Calculated properties

compound  symmetry  case  functional  remark  result  observed
La2NiGaC  P4/mmm  -  HSE06  without LO-TO splitting  highest phonon wavenumber at q = 0 (without LO–TO splitting) 778 cm^-1  -
La-Mg-Pd compound LaMgPd  P-62m, No. 189  -  r²SCAN  -  minimum magnesium–palladium bond distance d<sub>min</sub> 2.75 Å; minimum lanthanum–palladium bond distance d<sub>min</sub> 3.12 Å  -
KCu<sub>2</sub>VSe<sub>4</sub> (potassium copper vanadium selenide)  Ama2, No. 40  -  r²SCAN  -  atomic volume 24.8 Å³/atom  volume 24.37 Å³/atom (293 K, diffraction)
BaAu<sub>2</sub>Si (barium gold silicide)  I-42d, No. 122  -  r²SCAN  -  ρ × λ (worst axis) 439 ×10⁻¹⁶ Ω m²  -
Ca-La-Pd compound Ca<sub>5</sub>LaPd<sub>6</sub>  Cmmm, No. 65  -  r²SCAN  -  average Bader volume of Ca 13.7 Å^3; average Bader volume of La 21.2 Å^3; average Bader volume of Pd 29.3 Å^3  -
ordered In<sub>0.25</sub>Ga<sub>0.75</sub>P<sub>0.25</sub>As<sub>0.75</sub>(0 1 0)  P1, No. 1  8.1 Å thin film  r2SCAN+D3(BJ)-ATM  -  E<sub>vac</sub> − E<sub>CBM</sub> 3.88 eV  -
NaRhZrO<sub>4</sub> (sodium rhodium zirconium oxide)  Imma, No. 74  Mg atom occupying a Na lattice site  r2SCAN with HSE06 band edges  -  number of unpaired electrons (q = +1) 0.00; number of unpaired electrons (q = 0) 1; number of unpaired electrons (q = -1) 0.00  -
Ag<sub>2</sub>CuF<sub>5</sub> (silver copper fluoride)  Pbam, No. 55  -  r2SCAN+U  -  plasma frequency ω<sub>p</sub> 0.89 eV; r.m.s. Fermi speed 0.98 ×10⁵ m/s; resistivity–mean free path product (ρλ) 71.7 ×10⁻¹⁶ Ω m²; minimum plasma energy ħω_p 0.58 eV; maximum Drude plasma frequency 1.27 eV; resistivity–mean free path product along the best axis 38.2 ×10⁻¹⁶ Ω m²  -
quartz (SiO<sub>2</sub>)  P3<sub>2</sub>21, No. 154  O–H defect pair (O<sub>i</sub>–H<sub>i</sub>)  PBE0  -  (0/+1) thermodynamic transition level above the valence band edge 2.68 eV; (-1/0) thermodynamic transition level above the valence band edge 3.17 eV  -
ordered Mg<sub>0.5</sub>Cd<sub>0.5</sub>Te  R3m, No. 160  -  r2SCAN+SOC  -  intrinsic Seebeck coefficient at 900 K with DOS scattering -914 μV/K  -
gamma-TiAl  P4/mmm, No. 123  -  r²SCAN  -  real part ε<sub>1</sub> of the complex permittivity for 633 nm light 0.78; imaginary dielectric function ε<sub>2</sub>(633 nm) 18  -
ordered ZnS<sub>0.25</sub>Se<sub>0.5</sub>Te<sub>0.25</sub>  Pmm2, No. 25  -  PET-OMAD-S (machine-learned potential)  -  lowest optical phonon frequency at Γ (imaginary shown as negative) 50.17 cm^-1; directionally averaged lattice thermal conductivity κ<sub>L</sub> at 300 K 11.16 W/m·K; average lattice thermal conductivity of the isotopically pure crystal at 300 K 11.59 W/m·K  -
Li2PtO2  Immm  on the lattice of Li2NiO2  r2SCAN+rVV10  -  computed band-gap energy 1.57 eV  -
Sr<sub>3</sub>O(CO<sub>4</sub>)  I4/mcm, No. 140  Y atom occupying a Sr lattice site, 8h position, fractional coordinates 0.18, 0.68, 0  r2SCAN with HSE06 band edges  -  (0/+1) thermodynamic transition level above the valence band edge 5.38 eV; (0/+1) thermodynamic transition level below the conduction band edge 1.20 eV; (-1/0) thermodynamic transition level above the valence band edge 6.21 eV; (-1/0) thermodynamic transition level below the conduction band edge 0.37 eV  -
amorphous Si51B34P15 oxide  -  -  r2SCAN with HSE06's shift  a learned potential made the glass  computed E<sub>Tauc</sub> 7.95 eV; refractive index at a wavelength of 633 nm 1.488  -
SrLaAlO<sub>4</sub> (strontium lanthanum aluminum oxide)  P2<sub>1</sub>/c, No. 14  -  HSE06  -  net magnetic moment μ 0.00 Bohr magnetons per atom  -
C<sub>4</sub>H<sub>6</sub>DyFO<sub>6</sub>(1 1 0)  C2/m, No. 12  terminated by O over DyHO  r2SCAN+rVV10  -  surface energy 0.66 J m⁻²  -
U-Ru-Ga compound U<sub>2</sub>RuGa<sub>8</sub>  P4/mmm, No. 123  uniaxial strain ε = +0.8% along [001]  r²SCAN  not the ground state; doubtful  net magnetic moment μ 0.45 Bohr magnetons per atom  -
CaLaZnNbN4  I-4  -  r²SCAN  -  computed Kane energy at the minimum direct band gap 0.16 eV  -
Ir2Co2NiAl5  C2/m  -  PBEsol+DMFT  -  largest persistent d-electron local moment in the paramagnet 0.321 Bohr magnetons; largest equal-time local magnetic moment of any d shell 1.357 Bohr magnetons; quasiparticle mass enhancement 1.432  -
Sr2CdGe2OS6  P-421m  -  LAK  -  unit cell dimension a 9.749 Å; unit-cell edge length c 6.298 Å  a = 9.573 Å (tetragonal)
InTe(100) (Fm-3m) contact on RuSi(100) (P2<sub>1</sub>3)  -  -  r2SCAN+rVV10 with HSE06 band edges  this method failed a lab check: a barrier's change between two metals on one substrate  E<sub>c</sub> − E<sub>F</sub> at the interface 0.43 eV; E<sub>F</sub> − E<sub>v</sub> at the interface 0.26 eV  -
Sr-Ir-Cu-Ga compound Sr<sub>2</sub>IrCu<sub>3</sub>Ga<sub>4</sub>  P-4m2, No. 115  -  r²SCAN  -  number of electrons in occupied 4p states per Ga atom 2.5; mean energy of the filled gallium 4p states measured from the Fermi level -2.65 eV  -
La<sub>6</sub>AgSe<sub>5</sub> (lanthanum silver selenide)  C2/m, No. 12  -  r2SCAN+rVV10  -  interband contribution to ε<sub>2</sub> at 3 eV 5.5; interband contribution to ε<sub>2</sub> at 5 eV 5.6  -